a learned potential, on a structure that the potential relaxed and DFT didn't gives triclinic Al<sub>2</sub>BInS<sub>6</sub> (space group P1, no. 1) a mean atomic volume of the structure optimised with a machine-learned potential and not with DFT of 19.67 Å^3/atom, a formation energy from a machine-learning potential on its own relaxed structure without DFT relaxation of -0.942 eV per atom and a ML-potential decomposition energy (negative if stable, structure relaxed by the potential and not by DFT) of 37 meV per atom. a learned potential, on a structure that the potential relaxed and DFT didn't gives cubic Ag<sub>8</sub>Nb<sub>6</sub>O<sub>19</sub> (space group I23, no. 197) a mean atomic volume of the structure optimised with a machine-learned potential and not with DFT of 12.49 Å^3/atom, a formation energy from a machine-learning potential on its own relaxed structure without DFT relaxation of -1.810 eV per atom and a ML-potential decomposition energy (negative if stable, structure relaxed by the potential and not by DFT) of 79 meV per atom. a learned potential, on a structure that the potential relaxed and DFT didn't predicts that tetragonal caesium auride (CsAu) (space group I4<sub>1</sub>md, no. 109) has a mean atomic volume of the structure optimised with a machine-learned potential and not with DFT of 45.10 Å^3/atom, a formation energy from a machine-learning potential on its own relaxed structure without DFT relaxation of -0.102 eV per atom and a ML-potential decomposition energy (negative if stable, structure relaxed by the potential and not by DFT) of 95 meV per atom. When CsAu (Pm-3m) is measured, the volume is 38.71 Å³/atom (diffraction). a learned potential, on a structure that the potential relaxed and DFT didn't gives trigonal B<sub>22</sub>P<sub>3</sub>S<sub>4</sub> (space group P-3m1, no. 164) a mean atomic volume of the structure optimised with a machine-learned potential and not with DFT of 10.18 Å^3/atom, a formation energy from a machine-learning potential on its own relaxed structure without DFT relaxation of -0.368 eV per atom and a ML-potential decomposition energy (negative if stable, structure relaxed by the potential and not by DFT) of 9 meV per atom.